{"compound": "Sc2IrNi2Pt", "space_group": "C2/c", "system": "+1.12% shear strain between [001] and [010]", "method": "HISS", "D(E) averaged from about 0.4 eV below to about 0.4 eV above E_F [states/eV per atom]": 0.547, "E_strained − E_unstrained [meV/atom]": 0.450, "shearing stress [GPa]": 0.849}
{"compound": "Bi2PoSe2", "space_group": "R3m, no. 160", "method": "vdW-DF-C09", "E_f [eV per atom]": -0.35}
{"compound": "barium bismuth phosphide Ba5Bi2P", "space_group": "C2/c, no. 15", "method": "r²SCAN+rVV10", "single-crystal elastic constant C46 [GPa]": 1.8}
{"compound": "SiH2Cl6", "space_group": "C2/c, no. 15", "method": "r²SCAN+rVV10", "V/N [A^3/atom]": 23.5}
{"compound": "copper zinc antimonide CuZnSb2", "space_group": "Amm2, no. 38", "method": "r2SCAN", "ω_p [eV]": 6.91, "rms Fermi velocity ⟨v_F²⟩^(1/2) [×10⁵ m/s]": 12.0, "product of electrical resistivity ρ and carrier mean free path λ [×10⁻¹⁶ Ω m²]": 13.0, "smallest intraband plasma frequency [eV]": 2.12, "highest plasma frequency ω_p in any direction [eV]": 9.32, "ρ_0λ along the best axis [×10⁻¹⁶ Ω m²]": 7.62}
{"compound": "Au4InGeSb2", "space_group": "Fmmm, no. 69", "method": "r2SCAN", "theoretical energy gap [eV]": 0.00}
{"compound": "Pm-3m YbIn (110) contact to P2_1/m ZrSe3 (001)", "method": "r²SCAN+rVV10 with HSE06 band edges", "remark": "this method failed a lab check: a barrier's change between two metals on one substrate", "electron barrier height [eV]": -0.01, "hole barrier height [eV]": 0.96}
{"compound": "intermetallic TiAu (100) surface", "space_group": "P4/mmm, no. 123", "system": "outermost layer half a layer of Au, subsurface Ti", "method": "r2SCAN", "vertical relaxation of surface gold (negative towards the centre of the slab) [Å]": -0.01}
{"compound": "GaOF", "space_group": "Pmmn, no. 59", "method": "r²SCAN+rVV10", "theoretical energy gap [eV]": 3.90}
{"compound": "cesium silver cerium chloride CsAg2CeCl6", "space_group": "R-3, no. 148", "method": "r²SCAN+U", "convex hull distance ΔE_hull [meV/atom]": 32, "crystal density [g/cm³]": 3.35}
{"compound": "barium manganese chromium oxide Ba2MnCrO6", "space_group": "C2/m, no. 12", "method": "r²SCAN+U", "E_f [eV per atom]": -2.55}
{"compound": "intermetallic Pd3Au4Zn2", "space_group": "C2/m, no. 12", "method": "r2SCAN", "E_f [eV per atom]": -0.22}
{"compound": "NaZnAsSe3", "space_group": "P2_1/m, no. 11", "method": "HSE06", "theoretical energy gap [eV]": 1.73}
{"compound": "BaSbSe2F", "space_group": "P4/nmm, no. 129", "method": "r²SCAN+rVV10", "EFG tensor eigenvalue V_zz for Ba [×10²¹ V/m²]": 2.71, "η of the EFG at Ba": 0.00, "unsigned quadrupole coupling constant (QCC) of Ba [MHz]": 15.5, "highest NQR transition frequency for Ba [MHz]": 7.73, "EFG tensor eigenvalue V_zz for Sb [×10²¹ V/m²]": -20.1, "η of the EFG at Sb": 0.00}
{"compound": "KZn(CO3)F", "space_group": "P-6c2, no. 188", "method": "r2SCAN", "largest longitudinal component of the piezoelectric stress tensor in any direction [C/m2]": 0.10, "longitudinal d_max [pC/N]": 1.8, "highest shear-mode piezoelectric charge coefficient [pC/N]": 3.5, "unsigned hydrostatic piezo coefficient d_h [pC/N]": 0.0, "largest longitudinal piezoelectric voltage constant [mV m/N]": 30.5, "max. thickness-mode k² [%]": 0.2}
{"compound": "cesium bismuth telluride CsBi4Te6", "space_group": "C2/m, no. 12", "system": "(100) in-plane biaxial strain of -1%", "method": "HSE06", "V/N [A^3/atom]": 37.2, "expt.": "unstrained CsBi4Te6 (C2/m): volume 36.49 Å³/atom (293 K, diffraction)"}
{"compound": "I4_1/a ZrGeO4 (001)/Pnma BaCl2 (100) stack", "method": "r²SCAN+rVV10 with HSE06 band edges", "valence-band offset (ZrGeO4 minus BaCl2) [eV]": -0.580, "conduction-band offset (ZrGeO4 minus BaCl2) [eV]": -1.01}
{"compound": "calcium ytterbium oxide CaYb2O4", "space_group": "Pnma, no. 62", "method": "r2SCAN", "single-crystal elastic constant C44 [GPa]": 74.6, "single-crystal elastic constant C55 [GPa]": 62.8, "single-crystal elastic constant C66 [GPa]": 58.0}
{"compound": "strontium indium phosphide SrIn2P2", "space_group": "P6_3/mmc, no. 194", "method": "HSE06", "ε_s": 15.8}
{"compound": "sodium copper sulfide NaCu4S4", "space_group": "P-3m1, no. 164", "method": "r2SCAN", "unscreened plasma energy of the conduction electrons [eV]": 2.87, "smallest principal Drude plasma energy ħω_p [eV]": 0.24, "ħω of the lowest plasmon [eV]": 1.52, "width of the transparent window on the high-energy side of the plasmon [eV]": 0.68, "percentage of solar radiation absorbed by an opaque slab [%]": 67, "VLT (10 nm film) [%]": 81}
{"compound": "francium iron sulfide FrFeS2", "space_group": "C2/c, no. 15", "method": "r²SCAN+rVV10", "theoretical smallest direct band-gap energy E_g,dir [eV]": 1.61, "theoretical band gap including spin-orbit coupling [eV]": 1.32}
{"compound": "copper zirconium sulfide CuZr4S8", "space_group": "F-43m, no. 216", "method": "r2SCAN", "absorption cross section per unit volume of a small sphere in water from 400 to 700 nm [μm²/μm³]": 13, "absorption cross section per unit volume of a small sphere in water from 700 to 1350 nm [μm²/μm³]": 2.1}
{"compound": "In5GaP4Sb2", "space_group": "C222, no. 21", "system": "under uniaxial strain of +1% in the [010] direction, other dimensions fixed", "method": "PBEsol", "E_strained − E_unstrained [meV/atom]": 0.693, "uniaxial tensile stress (negative in compression) [GPa]": 0.818}
{"compound": "AgTiO2", "space_group": "R-3m", "method": "r²SCAN+U", "magnetization M [μB per atom]": 0.00}
{"compound": "2H-YCuO2", "space_group": "P63/mmc", "system": "(21-30) surface, ending in CuO2 over 2 Y, from the bulk band edges", "method": "r2SCAN", "CBM depth below vacuum [eV]": 1.49}
{"compound": "Fe2B2O5", "space_group": "P-1", "method": "r²SCAN+U", "convex hull distance ΔE_hull [meV/atom]": 8, "crystal density [g/cm³]": 3.88}
{"compound": "ordered Mg0.5Zn0.5SnAs2", "space_group": "I-4, no. 82", "method": "evGW0 from r²SCAN", "minimum direct band gap (evGW0) [eV]": 1.11}
{"compound": "hafnium silicide Hf5Si3", "space_group": "P6_3/mcm, no. 193", "system": "T = 300 K", "method": "r2SCAN", "median group speed of heat-carrying modes in the direction of best heat conduction [km/s]": 2.1, "median phonon lifetime (heat-carrying modes, κ_max direction) [ps]": 51}
{"compound": "AlB4N5", "space_group": "I-4, no. 82", "method": "LDA", "average electron effective mass [m0]": 0.41}
{"compound": "KSeO2Cl", "space_group": "P2_1/m, no. 11", "method": "r2SCAN", "V/N [A^3/atom]": 22.4}
{"compound": "intermetallic Pd2AuBi", "space_group": "P4/mmm, no. 123", "method": "r2SCAN", "E_f [eV per atom]": -0.16}
{"compound": "Mn4FePtPd4", "space_group": "P4mm", "system": "on the lattice of Mn4FePtNi4", "method": "r2SCAN", "average nearest-neighbour interatomic distance [Å]": 2.513, "average Pd-site bond length (first coordination sphere) [Å]": 2.691}